Computed values

AlAuSm (space group Pnma, #62) by r2SCAN meta-GGA -> atomic volume 21.6 Å3/atom
Cu$_3$RuSc$_4$ (space group P4/mmm, #123) by r2SCAN meta-GGA -> atomic volume 16.8 Å3/atom
α-silver gallium oxide by SevenNet-l3i5 (machine-learned potential) -> atomic volume 12.6 Å3/atom; vs experiment: AgGaO2 (Pna21): volume = 13.59 Å³/atom (293 K, diffraction)
IrPt (space group R-3m) by r2SCAN+D4 -> atomic volume 14.6 Å3/atom
Ca$_6$S$_4$SeTe (space group C2, #5) by r2SCAN meta-GGA -> atomic volume 25.1 Å3/atom
Ge$_3$Ni$_6$Ru$_2$Si (space group Pm, #6) by r2SCAN meta-GGA -> atomic volume 12.1 Å3/atom
WCu7 (space group Fm-3m) by EAM (force field) -> atomic volume 12.3 Å3/atom
YSc2Cu2Ga2 (space group R-3m) by r2SCAN meta-GGA -> atomic volume 19.1 Å3/atom
C$_4$NbScZr$_2$ (space group P2/m, #10) by r2SCAN meta-GGA -> atomic volume 12.4 Å3/atom
Cd$_3$S$_4$Se$_2$Zn$_3$ (space group P1, #1) by Stillinger-Weber (force field) -> atomic volume 23.2 Å3/atom
Al$_2$As$_4$Ba$_2$La (space group C2/m, #12) by r2SCAN+rVV10 -> atomic volume 27.5 Å3/atom
WZ indium arsenide by r2SCAN meta-GGA -> atomic volume 28.5 Å3/atom; vs experiment: InAs (F-43m): volume = 27.79 Å³/atom (diffraction)